{"formula": "barium zirconium oxide (BaZrO3)", "sg": "I4/mcm, no. 140", "xc": "harmonic phonons in HSE06 (as a correction to r2SCAN's)", "upper-to-lower edge frequency ratio of the lowest phonon band gap (HSE06, 1 if no gap)": 1.03, "E_ZPE from HSE06 phonons [meV/atom]": 52.3, "vibrational entropy at 298 K (HSE06) [J/(mol K)]": 127.5, "HSE06 harmonic constant-volume heat capacity CV at 298 K [J/(mol K)]": 104.0, "experimental value": "BaZrO3 (Pm-3m): standard entropy 29.8 cal/(mol K) (298 K), heat capacity 107 J/(mol K) (polycrystal, 298.15 K, adiabatic calorimetry)"}